Computed values

| Crystal | Space group | Case | Functional | Remark | Result | measured |
|---|---|---|---|---|---|---|
| tetragonal praseodymium oxide bromide | P4/nmm | O vacancy (VO) | r2SCAN+rVV10 with HSE06 band edges | further charges may be stable; 4f levels left out | trap level Et − Ev (2+/+) 2.60 eV; trap depth Ec − Et (2+/+) 2.93 eV; trap level Et − Ev (+/0) 3.65 eV; trap depth Ec − Et (+/0) 1.87 eV | - |
| orthorhombic HfZrO2Se2 | Pmm2 | - | PBEsol | - | length of lattice vector a 3.930 angstrom; lattice constant b 3.943 angstrom; unit-cell parameter c 7.564 angstrom; calculated density 6.513 g/cc; mean nearest-neighbor separation 2.219 angstrom; distance from selenium to the closest atom in its first coordination shell 2.687 angstrom | - |
| γ-pentaniobium trisilicide | - | - | PBEsol | - | V/N 15.9 A^3/atom | Nb5Si3 (I4/mcm): volume = 16.03 Å³/atom (diffraction) |
| orthorhombic lithium zinc chloride | Pnma | - | r2SCAN shifted to the HSE06 gap | - | optical absorption edge at 1 μm⁻¹ (direct transitions only) 6.31 eV; calculated onset energy in excess of the band gap Eg 0.03 eV; optical absorption edge at 10 μm⁻¹ (direct transitions only) 6.76 eV; direct optical absorption coefficient α at λ = 589 nm 0.00 per μm; ideal solar cell efficiency η (thickness L = 0.5 μm, direct absorption) 0.0 % | - |
| NaPb | I41/acd | - | r2SCAN shifted to the HSE06 gap + spin-orbit coupling | - | ordinary refractive index at 589 nm 2.97; refractive index along the c axis at 589 nm 2.59 | - |
| La6Zn2Ga | Fmmm | - | r²SCAN | - | fractional change in magnetic moment per fractional change in volume 0.48; modulus of hydrostatic compression 36.6 GPa | - |
| a-Al–Mg–O (31.9 at.% Al, 10.1 at.% Mg and 58 at.% O) | - | - | r2SCAN+rVV10 | a learned potential made the glass | constant-volume specific heat (harmonic approximation, 100 K) 0.240 J g⁻¹ K⁻¹; constant-volume specific heat (harmonic approximation, 150 K) 0.421 J g⁻¹ K⁻¹; constant-volume specific heat (harmonic approximation, 200 K) 0.579 J g⁻¹ K⁻¹; constant-volume specific heat (harmonic approximation, 250 K) 0.708 J g⁻¹ K⁻¹; constant-volume specific heat (harmonic approximation, 300 K) 0.808 J g⁻¹ K⁻¹; constant-volume specific heat (harmonic approximation, 400 K) 0.947 J g⁻¹ K⁻¹ | - |
| tetragonal GeSi3 | P-4m2 | - | r²SCAN | - | rms vibrational amplitude of germanium along a single axis at T = 0 K 0.040 angstrom; rms vibrational amplitude of silicon along a single axis at T = 0 K 0.048 angstrom | - |
| orthorhombic Na3VOS3 | Cmc2_1 | holes | r2SCAN + spin-orbit coupling | - | 300 K Seebeck coefficient when doped to 1e+18 carriers per cubic centimeter 642 μV/K; 300 K Seebeck coefficient when doped to 1e+19 carriers per cubic centimeter 444 μV/K; 300 K Seebeck coefficient when doped to 1e+20 carriers per cubic centimeter 250 μV/K; 300 K Seebeck coefficient when doped to 1e+21 carriers per cubic centimeter 83 μV/K | - |
| tetragonal KAg2VO4(100) | I-42m | 14.5 Å thin film | HISS | - | calculated direct gap Eg,dir 3.369 eV | - |
| triclinic In2Si2S3O3 | P1 | - | HSE06 | - | V/N 17.2 A^3/atom | - |
| Hf2GaN | P63/mmc | - | r²SCAN | - | modulus of rigidity (G) 112 GPa; elastic modulus 276 GPa | - |